{"compound": "Ca6AgGa2", "space_group": "P42/mnm", "method": "DFT (r2SCAN)", "C_abs/V of a small sphere in water (400–700 nm) [μm²/μm³]": 36, "C_abs/V of a small sphere in water (700–1350 nm) [μm²/μm³]": 4.4}
{"compound": "Pt2SnBi", "space_group": "P-6m2", "method": "DFT (r2SCAN)", "ρ [g cm⁻³]": 13.79, "energy above the convex hull of competing phases [meV per atom]": 26, "cohesive energy (E_coh) [eV per atom]": 4.64, "N(EF) [per eV per atom]": 0.37}
{"compound": "Ba2CaTeO6", "space_group": "Fm-3m", "method": "DFT (r2SCAN)", "formation energy [eV per atom]": -2.63}
{"compound": "Sc3O4F", "space_group": "Cmcm", "method": "r²SCAN, of the electrons alone, at long wavelengths", "birefringence": 0.124, "index of refraction": 1.884}
{"compound": "Tm2Pd2Pb", "space_group": "P4/mbm", "method": "DFT (r2SCAN)", "width of the hyperbolic region [eV]": 0.00, "mean imaginary part of the interband dielectric function from 800 to 2500 nm": 35}
{"compound": "Ta7Mo5", "space_group": "P4/mmm", "method": "DFT (r2SCAN)", "ρ [g cm⁻³]": 14.33, "energy above the convex hull of competing phases [meV per atom]": 4, "cohesive energy (E_coh) [eV per atom]": 7.16, "N(EF) [per eV per atom]": 0.84}
{"compound": "MgCd3O4", "space_group": "Cmmm", "method": "r²SCAN with spin–orbit coupling", "remark": "The undoped crystal's own electrons and holes change the coefficient by 10 μV/K or more up to 10¹⁸ per cm³ at 600 K and up to 10¹⁹ at 900 K, and the second set's often at heavier doping and lower temperature too. Those values, of which some even have their sign reversed, hang on the gap, and on giving electrons and holes the same relaxation time. r2SCAN usually makes a gap too narrow. HSE06 gives these bands a gap of 1.33 eV", "intrinsic electrical conductivity in the c direction divided by the relaxation time at 300 K [×10¹⁸ per Ω m s]": 0.00013, "intrinsic electrical conductivity in the c direction divided by the relaxation time at 600 K [×10¹⁸ per Ω m s]": 0.062, "intrinsic electrical conductivity in the c direction divided by the relaxation time at 900 K [×10¹⁸ per Ω m s]": 0.59}
{"compound": "thallium jarosite (TlFe3(SO4)2(OH)6)", "method": "r²SCAN+U", "formation energy [eV per atom]": -1.46}
{"compound": "InS", "space_group": "C2/m", "method": "optB88-vdW", "calculated lowest direct bandgap [eV]": 0.607, "experiment": "InS (Pnnm): smallest direct gap 2.45 eV (single crystal, 290 K, electroreflectance)"}
{"compound": "TiCuAu4", "space_group": "Pmmm", "method": "DFT (r2SCAN)", "Fermi-level density of states g(EF) in the presence of SOC [per eV per atom]": 0.52}
{"compound": "In2Ga2AsSb3", "space_group": "Pmm2", "system": "+2% biaxial strain in the (100) plane", "method": "SG4", "lowest zone-center optical phonon frequency (negative if imaginary) [cm-1]": 36.71}
{"compound": "Rh2PdSb", "space_group": "P4/mmm", "method": "DFT (r2SCAN)", "Rh 4d partial density of states at the Fermi level per eV per Rh atom": 1.17, "Pd 4d partial density of states at the Fermi level per eV per Pd atom": 0.74, "Sb 5s partial density of states at the Fermi level per eV per Sb atom": 0.008, "Sb 5p partial density of states at the Fermi level per eV per Sb atom": 0.024}
{"compound": "Ba2LaRuO6", "space_group": "R-3", "system": "+2% strain along [0001], no Poisson relaxation", "method": "PBEsol+DMFT", "remark": "not the ground state", "largest long-lived d-shell local moment in the paramagnetic state [μ_B]": 2.399, "highest instantaneous on-site magnetic moment of the d electrons [μ_B]": 2.709}
{"compound": "BiScS2", "space_group": "P2/c", "method": "r²SCAN+rVV10", "reflectance at 450 nm [%]": 32, "reflectance at 550 nm [%]": 40, "reflectance at 633 nm [%]": 35, "reflectance at 650 nm [%]": 33}
{"compound": "Ni2Pt5Ge", "space_group": "Pbam", "method": "DFT (r2SCAN)", "absolute value of eQV_zz/h at the germanium nucleus [MHz]": 35.9, "max. NQR freq. (Ge) [MHz]": 5.87}
{"compound": "6H-SiC", "space_group": "P63mc", "system": "Co_Si defect, Wyckoff position 2b at (1/3, 2/3, 0.17)", "method": "r²SCAN with HSE06 band edges", "charge-state transition level (1+/0) referenced to the VBM [eV]": 1.34, "donor ionization energy (1+/0) [eV]": 1.57, "acceptor ionization energy (0/1−) [eV]": 1.81, "charge-state transition level (0/1−) under the CBM [eV]": 1.11, "charge-state transition level (1−/2−) referenced to the VBM [eV]": 2.28, "charge-state transition level (1−/2−) under the CBM [eV]": 0.63}
{"compound": "Zn2MnTe3", "space_group": "P3m1", "method": "r²SCAN+rVV10", "size of the spin moment per manganese atom with spin-orbit interaction included [μ_B]": 4.31}
{"compound": "Ba2CdAs2", "space_group": "Ibam", "method": "hybrid DFT (HSE06)", "lattice parameter a [Å]": 7.210, "b-axis length [Å]": 13.51, "c-axis lattice parameter [Å]": 6.729, "ρ [g cm⁻³]": 5.441, "mean nearest-neighbour distance [Å]": 2.999, "minimum first-shell distance around Cd [Å]": 2.763}
{"compound": "La2Pd4InSn3", "space_group": "P-4m2", "method": "DFT (r2SCAN)", "DOS(EF) [per eV per atom]": 0.57}
{"compound": "TaVSi", "space_group": "P-62m", "method": "DFT (LDA)", "remark": "doubtful: it includes the strain energy of another functional's geometry", "formation energy [eV per atom]": -0.55}
{"compound": "MoN", "space_group": "P63/mmc", "system": "isolated Cu impurity", "method": "DFT (r2SCAN)", "remark": "it replaces Mo; with a chemical potential of 0.0 eV for the replaced atom", "solution energy E_sol (elemental solute reference) [eV]": 1.07}
{"compound": "BaPdZnIn2", "space_group": "P4/nmm", "method": "DFT (r2SCAN)", "formation energy [eV per atom]": -0.53}
{"compound": "Rb2Hg3S4", "space_group": "Ibam", "system": "Hg_S defect, optimal growth conditions for forming the defect", "method": "r²SCAN+rVV10 with HSE06 band edges", "remark": "further charges may be stable", "E_f(q = -4, EF = E_VBM) [eV]": 11.26}
{"compound": "Ca3(AsO4)2", "space_group": "R-3m", "system": "electrons", "method": "r²SCAN with spin–orbit coupling", "largest ratio of power factor to scattering time at 300 K [×10¹⁰ W/(m K² s)]": 2.8, "largest ratio of power factor to scattering time at 600 K [×10¹⁰ W/(m K² s)]": 7.6, "largest ratio of power factor to scattering time at 900 K [×10¹⁰ W/(m K² s)]": 13}